DFT results

Li2CdGe (space group I4/mmm) / r2SCAN / volume: 16.5 Å³/atom
RbCu$_2$F$_5$ (space group C2/c, #15), element: Cu / r2SCAN+U+V (U and V by linear response) / largest moment of an atom by r2SCAN+U+V: 0.83 μB
InTaS$_2$ (space group P6$_3$/mmc, #194) / r2SCAN / width of the hyperbolic range of photon energy: 0.34 eV / chroma C*: 10 / lightness L*: 65 / redness a*: 7 / yellowness b*: 8 / least plasma energy over polarisations: 2.88 eV
LuOs2Si2 (space group I4/mmm), wavelength: 633, thickness: 10 / PBEsol / yellowness b*: 0.00 / chroma C*: 4 / share of sunlight that a flat surface absorbs: 46 % / transmittance of daylight through a film 10 nm thick: 40 % / width of the hyperbolic range of photon energy: 0.00 eV / contrast of the reflectance between polarisations at 633 nm: 17 points
BaCuAs (space group P6$_3$/mmc, #194) / r2SCAN+rVV10 / density: 6.18 g/cm³ / energy above competing phases: -43 meV/atom / cohesive energy: 4.05 eV/atom / states at Fermi level: 0.07 per eV per atom
Tl3TaSe4 (space group I-43m) / PBEsol / lowest optical phonon at the zone centre (negative if imaginary): 27.11 cm⁻¹
zinc monoxide (ZnO), at p = 12 GPa / PBE+D3 / volume: 11.4 Å³/atom; vs measured: ZnO (P63mc) at ambient pressure: volume 11.90 Å³/atom (293 K, diffraction)
α-GeSe (space group Pnma), sheet, 1 layer / LDA (remark: doubtful) / cleavage energy: 0.41 J/m2
Be$_4$OF$_6$ (space group F-43m, #216) / PBE / density: 2.43 g/cm³ / energy above competing phases: 77 meV/atom / cohesive energy: 5.35 eV/atom
Hg$_3$O$_2$I (space group C2/m, #12) / r2SCAN+D4 / density: 9.05 g/cm³ / energy above competing phases: 45 meV/atom
ordered TaTe$_{0.5}$Se$_{1.5}$ (space group P3m1, #156) / r2SCAN+rVV10 (remark: the magnetic order is undecided) / net moment: 0.26 μB/atom
cation-ordered orthorhombic zinc titanium nitride / PBE / shear modulus: 56 GPa / Young's modulus: 150 GPa
potassium cuprate(III) (KCuO$_2$) (space group Cmcm, #63) / PBE / density: 2.74 g/cm³ / energy above competing phases: 56 meV/atom / cohesive energy: 3.63 eV/atom
Ba$_2$Sr$_5$I$_{12}$ (space group P-3m1, #164) / r2SCAN / volume: 50.7 Å³/atom
CuTh2PN2 (space group P63/mmc) / r2SCAN / volume: 17.5 Å³/atom
YReSi (space group Pnma, #62) / r2SCAN / calculated band gap: 0.00 eV
NaO2 (space group Pnnm) / r2SCAN / largest atomic moment: 0.31 μB / magnetisation: 0.00 T / lead of parallel spins over the best other order: -9 meV per magnetic atom
Hg$_3$SnF$_6$ (space group P-1, #2) / the Bethe-Salpeter equation (on r2SCAN's bands) / binding energy of the lowest singlet exciton by the Bethe-Salpeter equation: 0.797 eV / height of the first bright exciton above the lowest singlet: 0.000 meV / separation of the lowest singlet from the first that isn't dark: 0.000 meV / total oscillator strength of the first bright exciton: 6.93 per nm³ / best-polarised oscillator strength of the first bright exciton: 20.8 per nm³ / height of the lowest singlet exciton above the lowest triplet: 901.3 meV
Li$_5$N$_2$H (space group Imm2, #44) / r2SCAN / density: 1.22 g/cm³ / energy above competing phases: 117 meV/atom
Ta$_2$CN (space group P3m1, #156) / PBEsol / density of states within about 0.2 eV of the Fermi level: 0.581 states/eV per atom
chalcopyrite CuTlSe$_2$ / PET-OMAD-S (machine-learned potential) / bulk modulus: 55 GPa
Th2Ge (space group I4/mcm) / r2SCAN / density: 10.62 g/cm³ / energy above competing phases: -12 meV/atom / cohesive energy: 5.89 eV/atom / states at Fermi level: 0.60 per eV per atom
BiSbTe$_3$ (space group R3m, #160), two-dimensional (2D) nanosheet, 1 layer thick / LDA / mean electron mass: 0.09 m_e
RbAg$_4$Cl$_5$ (space group I-4, #82) / HSE06 / volume: 30.6 Å³/atom
PbSnSe2 (space group Pmc21) / HSE06 / calculated least direct gap: 1.31 eV
Sn$_4$S$_5$TeSe$_2$ (space group Cm, #8) / LDA / density of states within about 0.4 eV of the Fermi level: 0.185 states/eV per atom
Ti$_3$CN$_2$ (space group P6$_3$/mmc, #194) / r2SCAN / net moment: 0.00 μB/atom
BaAuP (space group P6$_3$/mmc, #194) / PBEsol / calculated band gap: 0.00 eV
CsMn2Cl6 (space group P-1) / r2SCAN+rVV10 / density: 3.18 g/cm³ / energy above competing phases: 37 meV/atom / cohesive energy: 3.46 eV/atom
CdZn$_5$O$_6$ (space group P3m1, #156), -1.5% equibiaxial strain in (0001), other strain components zero / HSE06@PBE / calculated band gap: 1.72 eV
anticotunnite dilithium sulfide / HSE06 / calculated least direct gap: 5.15 eV
HfAuIn (space group F-43m) / r2SCAN / volume: 22.1 Å³/atom